Computed values

Formula, Symmetry, Case, Functional, Remark, Result, experiment
carlfriesite (CaTe3O8), -, -, r2SCAN meta-GGA, -, optical dielectric constant calculated with r2SCAN 4.59, -
AgUBr6, C2, -, r2SCAN+rVV10, -, me* 14.00 mₑ, -
AcI2Cl, No. 63, -, r2SCAN+rVV10, -, occupied Cl 3p band centre relative to the VBM -2.46 eV, -
Rh5Pt, No. 65, -, GGA-PBEsol, -, frequency of the lowest Γ-point optical mode (negative values denote imaginary frequencies) 138.3 cm⁻¹, -
K3Li(SeO4)2, No. 164, -, r2SCAN meta-GGA, -, valence-band separation Ev1 − Ev2 0.00 eV, -
Y6TeO12, R-3, -, r2SCAN+rVV10, -, maximum acousto-optical figure of merit n⁶p²/(ρv³) for longitudinal sound waves 0.24 10⁻¹⁵ s³/kg; Brillouin figure (n⁷p²/ρv)_max 21.5 10⁻⁹ m² s/kg; pressure coefficient of the mean refractive index 0.41 10⁻³ per GPa; highest photoelastic stress coefficient 4.50 per TPa, -
Cs3Pb2CeSe6, No. 12, -, r2SCAN+rVV10, -, Ce 4f orbital occupancy per atom 1.0; mean energy of the filled cerium 4f states measured from the Fermi level -0.75 eV; Se 4p orbital occupancy per atom 4.7; mean energy of the filled selenium 4p states measured from the Fermi level -1.46 eV, -
PdAuAl, No. 63, -, r2SCAN meta-GGA, -, D(EF) 0.27 per eV per atom, -
Na4ZnPd3O8, No. 12, -, r2SCAN meta-GGA, -, valence-band hole effective mass at an angle of 27° to the reciprocal axis c* 1.4 mₑ; hole eff. mass (b direction) 4.1 mₑ; effective mass of holes at an angle of 8° to [10−1] 48 mₑ, -
α-CsCl, Pm-3m, -, revTPSS, -, formation energy from the elements -2.0 eV/atom, "formation enthalpy -443.1 kJ/mol (298.15 K, evaluated thermochemical data)"
Nb10Si6B, No. 162, -, r2SCAN meta-GGA, -, interband ε2 at 0.5 eV 67; interband ε2 at 0.75 eV 58; interband ε2 at 1 eV 40; interband ε2 at 1.25 eV 34; interband ε2 at 1.5 eV 27; interband ε2 at 2 eV 24, -
FrRb2TaO4, No. 121, on the lattice of FrK2TaO4, HISS, -, computed VBM–CBM gap 5.8 eV, -
KLiWO4·H2O, No. 61, -, r2SCAN meta-GGA, -, volume per atom 13 Å³ per atom, "volume 13.34 Å³/atom (293 K, diffraction)"
Ba2LaTaO6, No. 148, -, RS-DDH, -, computed largest gap near EF 5.731 eV; computed highest occupied to lowest unoccupied eigenvalue gap 5.731 eV, -
GST124, No. 160, "tellurium vacancy defect, site 3a at 0 0 0.44, in the growth that favours it most", r2SCAN+rVV10 with HSE06 band edges, further charges may be stable, defect formation energy E^f for a mid-gap Fermi level 1.58 eV, -
Zr2GeTe, R3m, -, r2SCAN meta-GGA, -, main component Vzz of the EFG tensor at Ge 3.43 ×10²¹ V/m²; asymmetry parameter η of the Ge EFG tensor 0.00; unsigned quadrupole coupling constant (QCC) of Ge 16.3 MHz; frequency of the uppermost Ge NQR line 2.71 MHz; main component Vzz of the EFG tensor at Te 5.26 ×10²¹ V/m²; asymmetry parameter η of the Te EFG tensor 0.00, -